crystal & space group & case & measured & method & remark & result \\
\hline
hexagonal NaSm$_3$GeS$_7$ & P6$_3$ & - & - & r²SCAN shifted to the HSE06 gap & 4f levels left out & threshold energy for direct absorption of 1 per micrometer 3.40 eV; calculated offset of the absorption onset above the band gap 0.38 eV; threshold energy for direct absorption of 10 per micrometer 3.66 eV; optical absorption coefficient for vertical transitions at a wavelength of 589 nm 0.00 per μm; limiting efficiency of a 0.5-micrometre-thick solar cell based on the direct absorption spectrum 1.8 % \\
Bi2RuTiO6 & C2/m & - & - & MACE-MPA-0 (machine-learned potential) & without LO-TO splitting & top zone-centre optical mode 558 cm-1 \\
Hf2TiS6 & C2/m & Cl on S's site, site 4i at 0.37 0 0.98 & - & r²SCAN+rVV10 with HSE06 band edges & further charges may be stable & (0/1+) donor level above the valence band 1.04 eV; (0/1+) donor level below the conduction band 0.27 eV \\
Ti6NiBi2 & P-62m & - & - & r2SCAN & - & total magnetic moment per atom 0.00 μB/atom \\
γ-Y$_2$Si$_2$O$_7$ & - & - & bulk modulus = 112 GPa (γ, ceramic) & r2SCAN & - & bulk modulus B$_0$ 144 GPa \\
β-Mg$_2$V$_2$O$_7$ & - & (010) plane strained biaxially by -1% & Mg2V2O7 (P-1): a = 4.928, b = 5.416, c = 10.67 Å (powder X-ray diffraction, on the paper's own axes); unstrained Mg2V2O7 (triclinic, P-1): density = 3.26 g/cm³ (from X-ray cell) & r2SCAN & - & unit-cell parameter a 4.881 Å; cell parameter along the b axis 5.438 Å; lattice parameter c 10.49 Å; crystallographic density D$_x$ 3.327 g cm⁻³; avg. NN distance r$_{NN}$ 1.755 Å; shortest O–neighbor distance in the first coordination shell 1.630 Å \\
cubic Na$_3$AsS$_4$ & I-43m & (100) surface plane & - & r2SCAN & - & specific surface energy 0.32 J m⁻² \\
tetragonal ordered In$_{0.5}$Al$_{0.5}$N & I-42d & N vacancy ($\mathrm{V_{N}}$) & - & r²SCAN with HSE06 band edges & further charges may be stable & ZPL energy for electron capture by the +2 charge state 1.95 eV; d$_{FC}$ (electron capture, initial charge state +2) 0.65 eV; mean energy of the phonons coupled to electron capture by a center of charge +2 40 meV; lower bound on the HR factor for electron capture at charge +2 16.2; classical energy barrier to non-radiative electron capture by the defect in charge state +2 0.64 eV; free-to-bound emission peak (radiative electron capture, initial q = +2) 1.29 eV \\
rhombohedral Mg$_2$Au$_4$ZnGe & R-3m & - & - & r2SCAN & - & imaginary dielectric function ε$_2$ (interband only) at 0.5 eV 66; imaginary dielectric function ε$_2$ (interband only) at 0.75 eV 59; imaginary dielectric function ε$_2$ (interband only) at 1 eV 49; imaginary dielectric function ε$_2$ (interband only) at 1.25 eV 41; imaginary dielectric function ε$_2$ (interband only) at 1.5 eV 41; imaginary dielectric function ε$_2$ (interband only) at 2 eV 30 \\
trigonal ZrMo$_3$S$_7$Te & P3m1 & - & - & r²SCAN+rVV10 & - & electronic density of states near the Fermi level (within about 0.4 eV) 0.174 states/eV per atom \\
Re2Al & I4/mmm & - & - & PBEsol & - & crystallographic density D$_x$ 15.68 g cm⁻³; energy relative to competing phases -51 meV per atom; N(E$_F$) 0.46 per eV per atom \\
cubic LaAlO$_3$(110) covered by SrHg(110) & - & - & - & r²SCAN+rVV10 & this method failed a lab check: work of separation & interfacial work of separation 1.60 J m⁻² \\
YHBr3 & P2/c & - & - & r²SCAN+rVV10 & - & E above hull 59 meV per atom; cohesive energy E$_c$ 3.87 eV per atom; crystallographic density D$_x$ 3.39 g cm⁻³ \\
orthorhombic Sc3AuN & Imma, orthorhombic & - & - & r2SCAN & - & imaginary dielectric function ε$_2$ (interband only) at 3 eV 9.5; imaginary dielectric function ε$_2$ (interband only) at 5 eV 8.2 \\
monoclinic Cs$_3$Cr$_2$SnCl$_9$ & C2 & - & - & r²SCAN+U+rVV10 & - & onset of opposite-spin states below the top of the valence band 1.37 eV; energy separation between the spin-up and spin-down conduction band minima 1.93 eV \\
Sr3Ca3As4P2 & P-62m & electrons & - & HSE06+SOC & - & peak relaxation-time-normalized power factor at 300 K with S at least 100 μV K⁻¹ in absolute value 8.8 ×10¹⁰ W/(m K² s); peak relaxation-time-normalized power factor at 600 K with S at least 100 μV K⁻¹ in absolute value 32 ×10¹⁰ W/(m K² s); peak relaxation-time-normalized power factor at 900 K with S at least 100 μV K⁻¹ in absolute value 73 ×10¹⁰ W/(m K² s) \\